{"formula": "tin vanadium oxide (Sn2VO5)", "sg": "#14", "xc": "r2SCAN+U+rVV10", "cell volume per atom [Å³/atom]": 12.8}
{"formula": "ordered In0.75Al0.25As0.5Sb0.5", "sg": "#42", "xc": "DFT-PBEsol", "cell volume per atom [Å³/atom]": 29.9}
{"formula": "HfTaCo2Ir2Zn2", "sg": "P-4m2", "xc": "DFT (r2SCAN)", "cell volume per atom [Å³/atom]": 14.4}
{"formula": "HfZr5Zn6 intermetallic", "sg": "#65", "xc": "DFT (r2SCAN)", "cell volume per atom [Å³/atom]": 18.2}
{"formula": "cesium lithium copper fluoride (Cs2LiCu3F12)", "sg": "#166", "xc": "DFT (r2SCAN)", "cell volume per atom [Å³/atom]": 14.4}
{"formula": "ordered Hg0.25Zn0.75Se", "sg": "#38", "xc": "hybrid DFT (HSE06)", "cell volume per atom [Å³/atom]": 24.6}
{"formula": "calcium silver tin nitride (Ca4AgSnN2)", "sg": "#38", "xc": "DFT (r2SCAN)", "cell volume per atom [Å³/atom]": 21.4}
{"formula": "InAlS3", "sg": "R3c", "case": "-1.5% uniaxial strain along [0001]", "xc": "PET-OMat-S (machine-learned potential)", "cell volume per atom [Å³/atom]": 19.8}
{"formula": "C8H7ClFNO", "sg": "#9", "xc": "r2SCAN+rVV10", "cell volume per atom [Å³/atom]": 10.3, "measured": "volume = 11.09 Å³/atom (293 K, diffraction)"}
{"formula": "silver cadmium chromium selenide (AgCdCr4Se8)", "sg": "#216", "xc": "DFT (r2SCAN)", "cell volume per atom [Å³/atom]": 22.2}
{"formula": "Mn2NiIn3 intermetallic", "sg": "#123", "case": "under biaxial strain of +1% in the (110) plane", "xc": "SevenNet-0 (machine-learned potential)", "cell volume per atom [Å³/atom]": 17.4}
{"formula": "Mo", "case": "under biaxial strain of +1.6% in the (111) plane", "xc": "EAM (force field)", "cell volume per atom [Å³/atom]": 15.9, "measured": "unstrained Mo (Im-3m): volume = 15.58 Å³/atom (diffraction)"}
{"formula": "TiPt2Al intermetallic", "sg": "#123", "xc": "DFT (r2SCAN)", "cell volume per atom [Å³/atom]": 14.8}
{"formula": "YCo2CmO6", "sg": "Pmc21", "xc": "r2SCAN+U", "cell volume per atom [Å³/atom]": 10.6}
{"formula": "mercury gallium protactinium bromide (HgGaPaBr6)", "sg": "#163", "xc": "r2SCAN+rVV10", "cell volume per atom [Å³/atom]": 37.9}
{"formula": "UFe6Ge6", "sg": "P6/mmm", "xc": "DFT (r2SCAN)", "remark": "doubtful", "cell volume per atom [Å³/atom]": 14.4}